Q: What does r2SCAN+rVV10, with independent particles give for Ta₂Nb₂C₃S₂ (P-3m1, #164) (gap: HSE06, wavelength: 248, period: 100, width: 30, height: 150)?
A: The film's refractive index n at 248 nm is 2.80 and the film's extinction coefficient k at 248 nm is 1.92.

Task: estimate the r²SCAN result for La₈MgAg₂ (C2/m, #12).
Answer: bulk modulus 34 GPa

Task: estimate the r2SCAN+U result for ZnVP₂O₇ (P-1, #2).
Answer: volume 11.2 Å³ per atom

Q: What does r²SCAN give for a neutral vacant Zr site in Zr₂Au (I4/mmm, #139) (Zr-rich)?
A: The unrelaxed formation energy is 3.01 eV.

Task: estimate the r²SCAN result for Nb2VRu5 (Pbam).
Answer: bulk modulus 269 GPa

Task: estimate the HSEsol result for LuVPO (Pmma, #51) (-1% biaxial strain in the (100) plane).
Answer: theoretical band gap 1.04 eV

Q: What does HSE06 with spin–orbit coupling give for negative charge carriers (e⁻) in Bi₃InO₆ (R-3, #148)?
A: The Seebeck coefficient at 600 K (doping 1e+18 per cm³) is -708 μV/K, the Seebeck coefficient at 600 K (doping 1e+19 per cm³) is -510 μV/K, the Seebeck coefficient at 600 K (doping 1e+20 per cm³) is -314 μV/K and the Seebeck coefficient at 600 K (doping 1e+21 per cm³) is -136 μV/K.

Task: estimate the r2SCAN shifted to the HSE06 gap result for SrAgO2 (C2/m).
Answer: refractive index at 589 nm (along b) 3.90, refractive index at 589 nm (at 9° from c) 2.17 and refractive index at 589 nm (nearly perpendicular to the bc plane) 2.88

Q: What does HSE give for ZrGeTe₄ (Cmc2₁, #36)?
A: The theoretical least direct gap is 0.86 eV, the theoretical band gap with spin-orbit coupling is 0.63 eV and the theoretical least direct gap with spin-orbit coupling is 0.74 eV.
Experimentally, it has a band gap of 0.5 eV (photoresponse onset).

Q: What does DFT-LDA give for SrAg₂Se₂ (P-3m1, #164)?
A: The lowest optical phonon at the zone centre (negative if imaginary) is 58.80 cm⁻¹.

Q: What does r²SCAN give for Sr₂MgPd₃Ga₄ (P-4m2, #115)?
A: The volume is 20.7 Å³ per atom.

Q: What does r2SCAN+rVV10 give for KLi2AsBr6 (R-3)?
A: The energy above hull is 33 meV/atom, the cohesive energy is 2.87 eV/atom and the density is 3.38 g/cm³.